Calculated properties

Crystal, Space group, Method, Remark, Result
WLi2F6, "P42/mnm, No. 136", r2SCAN+U, -, energy above the convex hull 0.0 meV atom⁻¹; D_calc 5.17 g cm⁻³
AcK3As2S8, "C2/c, No. 15", r2SCAN+rVV10, -, energy above the convex hull 0.0 meV atom⁻¹; atomisation energy per atom 3.78 eV/atom; D_calc 3.15 g cm⁻³; spin-orbit-corrected formation energy per atom -1.116 eV/atom
ordered Cs0.5K0.5ClO4, "R-3m, No. 166", r²SCAN, -, energy above the convex hull 21 meV atom⁻¹; atomisation energy per atom 2.98 eV/atom; D_calc 2.99 g cm⁻³
NiCuCsF5, "Imma, No. 74", r2SCAN+U, -, energy above the convex hull 0.0 meV atom⁻¹; D_calc 4.71 g cm⁻³
YbNdS3, "Cmcm, No. 63", r²SCAN, "Two compounds that might be among its lowest competing phases, NdYb3S6 (from the Materials Project, space group P2_1/m, with 20 atoms in its primitive cell) and Nd4Yb11S22 (structure by analogy, space group C2/m, with 37 atoms in its primitive cell), went uncalculated, so the energy above the hull may be too low; One structure of this formula that might lie lower, NdYbS3 (structure by analogy, space group P2_1/m, with 40 atoms in its primitive cell), went uncalculated, so the energy above the hull may be too low", energy above the convex hull 19 meV atom⁻¹
ZnCaGeO4, "Cmcm, No. 63", r²SCAN, -, energy above the convex hull 36 meV atom⁻¹; atomisation energy per atom 4.93 eV/atom; D_calc 4.49 g cm⁻³
Cs2Ge3Cl8, C2/m, r2SCAN+rVV10, -, energy above the convex hull 105 meV atom⁻¹; atomisation energy per atom 3.21 eV/atom; D_calc 3.14 g cm⁻³
ScLa2K3S6, "C2/m, No. 12", r2SCAN+rVV10, -, energy above the convex hull 28 meV atom⁻¹; atomisation energy per atom 4.95 eV/atom; D_calc 3.28 g cm⁻³